Computed values

[hybrid DFT (HSE06)] magnesium gallium selenide [P-42m]: theoretical band gap = 2.25 eV [observed: MgGa2Se4 (defect chalcopyrite-like, tetragonal, I-4): band gap = 2.96 eV (powder, 300 K, UV-Vis-NIR diffuse reflectance)]
[DFT (r2SCAN)] TiUBaO₆ [P2₁/c], (011) slab, O termination above O and Ba: theoretical surface band gap = 1.97 eV
[hybrid DFT (HSE06)] Mn3GeO4 [Pmn21]: theoretical band gap = 2.59 eV
[r²SCAN+U] MnBe₂Cl₆ [C2/c]: Mn 3d PDOS per atom integrated over occupied states = 5.2, Mn 3d-band center vs. VBM (occupied states) = -2.35 eV, Cl 3p PDOS per atom integrated over occupied states = 5.4, Cl 3p-band center vs. VBM (occupied states) = -1.90 eV
[DFT (r2SCAN)] La2NiIr2 [Cmce]: ΔEf = -0.65 eV per atom
[HSE12s] potassium hexafluorophosphate [R-3], (11-20) slab, d_slab = 11.0 Å: valence band maximum below the vacuum level = 11.54 eV
[hybrid DFT (HSE06)] ordered RbYSe₁.₅S₀.₅ [P3m1]: theoretical band gap = 2.77 eV
[DD-RSH-CAM] CaAl2Si2-type Mg₂BaAs₂ [P-3m1], magnesium-on-barium antisite (remark: further charges may be stable): (+2/0) CTL above the VBM = 0.09 eV, (+2/0) CTL below the CBM = 1.74 eV
[PBEsol on HSE06 bands with spin–orbit coupling] TlRhTiMg [F-43m] (remark: doubtful): 300 K electron mobility averaged over x, y and z = 42.11 cm²/Vs, directionally averaged hole mobility at 300 K = 42.53 cm²/Vs
[r²SCAN+U+rVV10] MnCs₂I₂Cl₂ [C2/m]: b-axis hole effective mass = 1.4 m₀, hole effective mass at 4 degrees from the direction perpendicular to the bc plane = 4.7 m₀, effective hole mass along a direction tilted 4° from the c axis = 9.8 m₀
[DFT (r2SCAN)] In₃Ca₄Ge [Pmm2]: ΔEf = -0.59 eV per atom
[r²SCAN+U] MoO₅P [Cc]: bulk modulus B0 = 65 GPa
[DFT (r2SCAN)] IrMgAgF₆ [P-31c], at T = 300 K: 50% quantile of the κL-weighted phonon frequency distribution = 45 cm-1, 90% quantile of the κL-weighted phonon frequency distribution = 153 cm-1
[r²SCAN+U] TlCu2ZrF8 [C2/m]: Bader volume averaged over Tl sites = 30.6 Å³, Bader volume averaged over Cu sites = 12.3 Å³, Bader volume averaged over Zr sites = 9.8 Å³, Bader volume averaged over F sites = 15.8 Å³
[DFT (r2SCAN)] Sn₃Al₂La₃ [Cmcm]: magnetic polarization J = 0.047 T, spin polarization of the density of states at the Fermi level = -58 %
[DFT (PBEsol)] WNb₃Ta₄ [P4/mmm]: ΔEf = -0.02 eV per atom